Simulation summary

(11-20) Y3Mg3RhCuZn surface in P-6, outermost layer 2 Mg, subsurface RhCuZn and, on the other side, outermost layer Mg, subsurface Y / r2SCAN / mean specific surface energy: 1.13 J m⁻² / average of the principal surface stresses (mean of both faces, tension positive): 0.9 N/m
Rh6Zn5Al in Cmmm / r2SCAN / ωp: 6.38 eV / root-mean-square Fermi velocity: 7.30 ×10⁵ m/s / interconnect figure of merit ρλ: 9.16 ×10⁻¹⁶ Ω m² / ħω_p,min: 6.11 eV / ωp,max: 6.71 eV / resistivity–mean free path product along the best axis: 8.45 ×10⁻¹⁶ Ω m²
B3PAsSb in P3m1, -0.8% uniaxial strain along [0001] / MACE-MPA-0 (machine-learned potential) / strain energy: 0.679 meV per atom / uniaxial stress (tension positive): -1.876 GPa
C4H4N6O2 in P21/c / r2SCAN+rVV10 / energy above the convex hull: 283 meV per atom / E_coh per atom: 4.82 eV atom⁻¹ / crystal density: 1.93 g cm⁻³
Ca2NbO4 in I4/mmm / HSE06 / E_f: -2.79 eV atom⁻¹
cubic aluminum nitride in F-43m, Si_Al center / HSE06 / charge-state transition level (+1/0) referenced to the VBM: 4.48 eV / charge-state transition level (+1/0) under the CBM: 0.08 eV [experimental value: AlN (P63mc): defect level below the conduction band 250 meV (for Si, donor ionization energy), defect level below the conduction band 0.32 eV (for Si, donor, activation energy, Hall effect)]
Mn7OsIr2Ga2 in I-4m2 / r2SCAN / magnetic moment per atom: 0.29 μB per atom
monoclinic Ga2Se3(010)/trigonal CaMg2Sb2(0001) / r2SCAN+rVV10 with HSE06 band edges / valence band offset Ev(Ga2Se3) − Ev(CaMg2Sb2): -1.03 eV / conduction band offset Ec(Ga2Se3) − Ec(CaMg2Sb2): -0.15 eV
HfZr2TaSe8 in P2/m, V_Se^{0} center (site 2 of 4), 24-atom cell / r2SCAN+rVV10 / density of electronic states g(E) within roughly 0.4 eV on either side of the Fermi level: 0.337 states/eV per atom
CrMnCoGe in F-43m / r2SCAN / ε″ (interband, 3 eV): 14 / ε″ (interband, 5 eV): 10
Na3Ti2VTe6 in C2/m / r2SCAN+rVV10 / effective valence band density of states (300 K): 6.5e+19 cm⁻³ / splitting between the top valence band and the next same-spin band: 0.02 eV / energy separation between the spin-up and spin-down valence-band maxima: 0.06 eV
Zn4SeS3 in R3m, Cl_i center / r2SCAN, against HSE06's band edges / donor depth below Ec: 1.30 eV / acceptor level position above Ev: 1.42 eV / deepest defect energy level (above the VBM or below the CBM, whichever is closer): 1.30 eV
Dy3Cu3Sb4 in I-43d / r2SCAN / G: 56.2 GPa / elastic modulus: 138 GPa / Poisson's coefficient ν: 0.23 / crystal density: 8.92 g cm⁻³ / hydrostatic bulk modulus: 84.4 GPa / universal anisotropic index: 0.00
Rb2Ba3Cu2Sb2S10 in C2/m, n-type carriers / HSE06+SOC / absolute Seebeck coefficient S(T = 300 K) at doping level N = 1e+18 cm⁻³: -556 uV/K / absolute Seebeck coefficient S(T = 300 K) at doping level N = 1e+19 cm⁻³: -360 uV/K / absolute Seebeck coefficient S(T = 300 K) at doping level N = 1e+20 cm⁻³: -174 uV/K / absolute Seebeck coefficient S(T = 300 K) at doping level N = 1e+21 cm⁻³: -48 uV/K
tetragonal CuAlTe2(110) on cubic Mg2Sn(110) / r2SCAN+rVV10 / work of separation: 0.633 J m⁻² / shortest nearest-neighbor distance across the interface: 2.60 Å / interface dipole: 0.312 eV
Ba2IrZnO6 in Fm-3m, -1% biaxial strain in the (001) plane / PBEsol+SOC (remark: not the ground state) / density of electronic states g(E) within roughly 0.2 eV on either side of the Fermi level: 0.524 states/eV per atom / largest on-site spin moment: 0.746 Bohr magnetons / largest magnitude of the atomic orbital moment μL: 0.070 Bohr magnetons
Zr8In in I4/mmm / PBEsol / lowest zone-centre optic mode frequency (negative when imaginary): 68.57 cm^-1
gallium borate in Pnma / r2SCAN / 44 component of the elastic stiffness tensor in Voigt notation: 128 GPa / 55 component of the elastic stiffness tensor in Voigt notation: 101 GPa / 66 component of the elastic stiffness tensor in Voigt notation: 83.6 GPa
Al0.5625In0.4375P/GaAs heterojunction, coherently strained to (110)-oriented GaAs / HSE06+SOC / valence band offset Ev(In0.4375Al0.5625P) − Ev(GaAs): -0.797 eV / calculated band gap of Al0.5625In0.4375P: 2.196 eV / calculated band gap of GaAs: 1.304 eV
ScCo2As2 in P4/nmm / r2SCAN+SOC / Sc orbital moment for magnetization along the c axis: -0.002 Bohr magnetons
CeSe2Br2 in C2/m, at 300 K / r2SCAN+rVV10 / frequency at which the normalised accumulated lattice thermal conductivity for 100 nm crystallites reaches 50%: 26 cm^-1 / frequency at which the normalised accumulated lattice thermal conductivity for 100 nm crystallites reaches 90%: 124 cm^-1
YNMO in C2/m / r2SCAN+U / saturation magnetisation μ_0M_s: 0.54 T [experimental value: Y2NiMnO6 (P21/c): saturation moment per atom 0.485 μB (polycrystal, magnetisation at 5 K and 5 T)]
LaRhSe3 in Pnma, temperature: 600, bands: hse06 / Boltzmann transport at a constant relaxation time (r2SCAN's bands fitted to HSE06's, with spin-orbit coupling) / undoped Seebeck coefficient at 600 K: 10 uV/K
Ca3Ti8S16 in C2/m / HSE06 / calculated bandgap energy: 0.68 eV
cubic La2O3(110) on monoclinic Pb2O3(100) / r2SCAN+rVV10 / work of separation: 1.34 J m⁻² / shortest nearest-neighbor distance across the interface: 2.30 Å / interface dipole: -1.76 eV
F-43m GaN(111)A on R-3 ScCl3(0001) / r2SCAN+rVV10 with HSE06 band edges / valence band offset Ev(GaN) − Ev(ScCl3): 0.01 eV / conduction band offset Ec(GaN) − Ec(ScCl3): -2.13 eV
Dy6Zn23 in Fm-3m / r2SCAN / volume-normalised absorption cross-section of a small spherical particle in water over 400–700 nm: 12 μm²/μm³ / volume-normalised absorption cross-section of a small spherical particle in water over 700–1350 nm: 3.7 μm²/μm³
BiCuF6 in C2/m / r2SCAN+U+rVV10 / nearest-neighbour bond length d(Cu–F): 1.86 Å / nearest-neighbour bond length d(Bi–F): 2.24 Å
RaMg2RuH8 in P42/mmc / r2SCAN / electron effective mass in the ab plane: 0.50 m₀ / electron m* (∥ c): 1.4 m₀
amorphous Ge44Si13S30Te13 / r2SCAN+rVV10 (remark: a learned potential made the glass) / volumetric mass density: 3.95 g cm⁻³
Ti4Mo3 in C2/m / r2SCAN / G: 49.5 GPa / elastic modulus: 135 GPa / Poisson's coefficient ν: 0.36 / crystal density: 7.07 g cm⁻³ / hydrostatic bulk modulus: 166 GPa / universal anisotropic index: 1.6
silver tellurite in C2/m / r2SCAN+rVV10 / monolayer ionization energy: 5.18 eV / E_vac − E_CBM (monolayer): 3.02 eV / monolayer thickness between outermost atomic centers: 5.23 Å / basal spacing of the crystal: 8.04 Å / minimum interlayer atom–atom distance: 3.07 Å